Computed values

formula; symmetry; system; observed; theory; remark; result
Cc Cu2GeS3(010) on C2/c Lu2SiO5(20-1); -; -; -; r²SCAN+rVV10; -; "work of interfacial separation 0.82 J m-2; minimum distance across the interface d_min 1.78 Å; dipole-induced potential shift at the interface 1.61 eV"
IrO2; P42/mnm; (100) surface, 6.7 Å film; -; LDA; doubtful: the cells may differ in a second way, such as a distortion that only some of them made, so their differences needn't come from the stated change; work function 6.58 eV
BaPdAl4; Pmma; -; -; r2SCAN; -; volume per atom 22.0 Å³ per atom
Fr2CuInCl6; Fm-3m; -; -; r²SCAN+rVV10; -; "average atomic basin volume of francium from Bader analysis 37.2 Å³; average atomic basin volume of copper from Bader analysis 12.3 Å³; average atomic basin volume of indium from Bader analysis 14.3 Å³; average atomic basin volume of chlorine from Bader analysis 27.6 Å³"
IrNiAg3Pt2; Cm; -; -; SevenNet-l3i5 (machine-learned potential); -; lowest zone-center optical phonon frequency (negative if imaginary) 45.70 cm⁻¹
CdS2O6F2; P-3; -; -; r²SCAN+rVV10; -; average electron effective mass 0.69 m₀
Cs2NaRhH6; P-3m1; -; -; r2SCAN; -; m_h (∥ ab) 20 m₀
SnGe7; P-43m; calculated at 300 K; Ge0.875Sn0.125 (alloy, Fd-3m): thermal conductivity 5.2 W/(m K) (film, 700 nm, 295 K, Raman thermometry); r2SCAN; -; "lattice component of thermal conductivity (κ_l) 36 W/(m·K); isotope-pure lattice thermal conductivity (LTC) 39 W/(m·K); phonon thermal conductivity for a grain size of 100 nm 12 W/(m·K); lattice component of thermal diffusivity 22 mm²/s; isochoric heat capacity Cv 1.59 MJ/(m³ K); heat-capacity-weighted anharmonic linewidth-to-frequency ratio in percent 0.47"
KMnO4; Pnma; -; -; r2SCAN; -; "effective mass of electrons along the crystallographic a axis 5.3 m₀; effective mass of electrons along the crystallographic b axis 9.2 m₀; conduction-band effective mass along c 10 m₀"
alpha-NiS; P63/mmc; -; bulk modulus 156 GPa (NiAs type, isothermal, powder XRD); HSE06; -; bulk elastic modulus 108 GPa
DyErAg2Te4; Cmm2; -; -; HSE06; 4f levels left out; calculated energy gap 1.41 eV
Sc4PdPt2Zn; R-3m; -; -; r2SCAN; -; "superconducting energy gap 0.14 meV; relative spread of the superconducting gap 77 %; London penetration length 51 nm; coherence length ξ 500 nm; renormalized Sommerfeld coefficient γ_0(1 + λ_ep) 17 mJ/(K² mol of formula units); total density of states at E_F (spin up + spin down) 0.59 per eV per atom"
cubic La2O3; Ia-3; nitrogen dopant on an oxygen site; -; r²SCAN with HSE06 band edges; -; "zero-phonon line for electron capture in charge state 0 2.73 eV; Franck-Condon shift d_FC for capture of an electron by a center of charge 0 0.99 eV; average phonon energy for electron capture in charge state 0 44 meV; lower limit on the Huang–Rhys factor for electron capture by a center of charge 0 22.3; peak emission energy E_em for electron capture at charge 0 (if radiative) 1.74 eV"
Fe(110)/MgO2H2(0001) stack, coincidence cell 2; -; -; -; r²SCAN+rVV10; -; "minimum distance across the interface d_min 2.42 Å; dipole-induced potential shift at the interface 1.39 eV"
Sc6AlP2Se3; C2/m; -; -; r2SCAN; -; density of states at the Fermi level 0.32 per eV per atom
SrPt2InSi; P4/nmm; -; -; r2SCAN; -; "real part of the dielectric constant at a wavelength of 633 nm -8.9; absorptive part ε_2 of the complex permittivity for 633 nm light 12"
InGa3BBi5; R3m; -; -; r2SCAN; -; volume per atom 31.1 Å³ per atom
YZn2Ga2; I4/mmm; -; -; r2SCAN; -; bulk elastic modulus 86 GPa
MgVMo3N6; P-6c2; double counting: fixed, bands: r2scan, kelvin: 600; -; r²SCAN+DMFT at 600 K with a fixed double counting; -; relative DMFT spectral weight of the magnetic ions at the poorer gap edge (taken as 0 for no gap or a gap set by a wide band) 0.00 %
LaMgAl4; P6/mmm; -; -; r2SCAN; -; density of states at the Fermi level 0.39 per eV per atom
BiMgO2F; P21/m; -; -; r2SCAN; -; "elastic modulus c11 32.8 GPa; elastic modulus c12 25.2 GPa; elastic modulus c13 30.1 GPa; elastic modulus c22 150 GPa; elastic modulus c23 97.2 GPa; elastic modulus c33 115 GPa"
C12H8Br2N2O2Ru; Pc; recoil-free γ-ray resonance absorption by ruthenium-99; -; r²SCAN+rVV10; -; "Ru IS vs. Ru metal -0.17 mm/s; quadrupolar coupling constant at the Ru nucleus 0.96 mm/s; EFG tensor eigenvalue V_zz for Ru 12.4 ×10²¹ V/m²; EFG asymmetry (Ru) 0.15"
Mg2Sc2Ag3Zn; P-4m2; neutral silver-on-scandium antisite defect, 32-site supercell, all Δμ = 0 relative to the elemental phases; -; HSE06; doubtful: it includes the strain energy of another functional's geometry; formation energy 1.04 eV
FrMgSbTe3; P21/m; 121Sb Mössbauer spectrum; -; r²SCAN+rVV10; -; "antimony isomer shift referenced to InSb -6.81 mm/s; quadrupolar coupling constant at the Sb nucleus 3.17 mm/s; EFG tensor eigenvalue V_zz for Sb -7.22 ×10²¹ V/m²; EFG asymmetry (Sb) 0.12"
ortho-II Ba4Y2Cu6O13; -; -; -; r2SCAN; -; "mean α_L (100 K) 9.0 ppm/°C; mean α_L (200 K) 12.9 ppm/°C; mean α_L (300 K) 14.3 ppm/°C; mean α_L (400 K) 15.0 ppm/°C; mean α_L (500 K) 15.3 ppm/°C; mean α_L (700 K) 15.7 ppm/°C"
Sr3MgP; Pm-3m; -; -; r²SCAN+rVV10; -; volume per atom 41.0 Å³ per atom
ScGa2Cu3O6; C2/m; -; -; PBEsol0; doubtful: it includes the strain energy of another functional's geometry; enthalpy of mixing ΔH_mix from the R-3m end members ScCuO2 and GaCuO2 26.29 meV atom⁻¹
Ta4Mo; -; (100) film, about 11 Å thick ({210} on the underlying cubic axes); -; HSE06; -; DOS within ~0.2 eV of E_F 0.786 states/eV per atom
CaIr4B4; P42/n; -; -; PBEsol; -; volume per atom 12.6 Å³ per atom
CoZn13 on BeTe(110); -; -; -; r2SCAN; -; γ_int 0.47 J m-2
Ta2Co3Ni2; C2/m; -; -; r2SCAN; -; bulk elastic modulus 187 GPa
Li2HfTiPt2In2; P-4m2; -; -; r2SCAN; -; formation energy per atom -0.79 eV/atom